r²SCAN run on NaP2 [C2/m] finished: electron effective mass along an axis tilted 30 degrees from [101] = 0.30 m_e, b-axis electron effective mass = 0.37 m_e, electron effective mass along an axis tilted 10 degrees from [10−1] = 0.94 m_e
r²SCAN run on InAu2Pd5 [I4/mmm] (remark: metallic, and in good metals electrons carry most of the heat) finished: Wiedemann–Franz electronic thermal conductivity at 300 K = 88 W m⁻¹ K⁻¹, Pugh's ductility index (B/G) = 3.67, longitudinal sound velocity = 4.09 km/s, shear wave velocity = 1.83 km/s, average sound speed v_avg = 2.06 km/s, Debye temperature TD = 244 K, glass limit of κ_lat = 0.68 W m⁻¹ K⁻¹
PBEsol run on Cu2Ni [I4/mmm] (remark: without LO-TO splitting) finished: maximum zone-center phonon frequency (no LO-TO splitting) = 261 cm^-1
HSE06+SOC run on HgAg2SiSe3S [Cm], holes finished: (PF/τ)_max (300 K, abs(S) ≥ 100 μV/K) = 9.1 ×10¹⁰ W/(m K² s)
r²SCAN with HSE06 band edges run on Ag2SiO3 [P212121], C on O's site, site 4a at 0.2 0.65 0.71, in equilibrium with the phases into which the crystal would decompose finished: defect formation energy with EF halfway between the VBM and CBM = 9.46 eV
HSE06+SOC run on PtGeSe [Pca2_1], holes finished: highest power factor normalised by the relaxation time at 300 K = 26 ×10¹⁰ W/(m K² s), highest power factor normalised by the relaxation time at 600 K = 65 ×10¹⁰ W/(m K² s), highest power factor normalised by the relaxation time at 900 K = 93 ×10¹⁰ W/(m K² s)
PET-OMat-S (machine-learned potential) run on TiW3Zr2C6 [P4mm], +2% (100) biaxial strain, out-of-plane dimension fixed finished: E(ε) − E(0) = 17.51 meV/atom, average in-plane stress (σxx + σyy)/2 (tensile > 0) = 12.01 GPa
HSE06 run on Al3In2As3Sb2 [R3m] finished: lowest zone-center optical phonon frequency (negative if imaginary) = 30.65 cm^-1
r²SCAN+rVV10 run on C6H10Ag2I2N2S2 [P-1] finished: mean atomic volume = 13.3 Å^3/atom; vs measured: volume = 13.98 Å³/atom (293 K, diffraction)
r²SCAN run on CrMn6GaN2 [P4/mmm] finished: second-order elastic constant C11 = 247 GPa, second-order elastic constant C12 = 49.6 GPa, second-order elastic constant C13 = 64.4 GPa, second-order elastic constant C33 = 257 GPa, second-order elastic constant C44 = 72.3 GPa, second-order elastic constant C66 = 72.2 GPa
r²SCAN+rVV10 run on trigonal La2O2S(01-11) covered by tetragonal LaSF(001) finished: ideal work of separation = 0.942 J m-2, minimum distance across the interface d_min = 2.42 Å, interfacial dipole energy = 1.45 eV
r²SCAN run on Zn4Sn3SeTe6 [C2/m] finished: average of the 6 shortest interatomic distances from the Zn site = 2.959 Å
PET-OMat-S+D3(BJ) (machine-learned potential) run on Ga2AlTe3 [C2/m], +2.4% uniaxial strain along [010] (remark: without LO-TO splitting) finished: maximum zone-center phonon frequency (no LO-TO splitting) = 366 cm^-1
r²SCAN+rVV10 shifted to the HSE06 gap run on MnH2S2 [C2/m] finished: calculated E_onset − Eg = 0.47 eV, direct absorption edge (α = 10 μm⁻¹) = 1.71 eV, limiting efficiency of a 0.5-micrometre-thick solar cell based on the direct absorption spectrum = 19.9 %
r²SCAN run on Mg2WPd9 [P4/mmm] finished: formation energy per atom = -0.34 eV/atom
r²SCAN+rVV10 with HSE06 band edges run on cubic TiPtGe(110)/cubic Lu2Sn2O7(110) heterointerface finished: VBM of the film relative to the substrate = 3.54 eV, CBM of the film relative to the substrate = 0.59 eV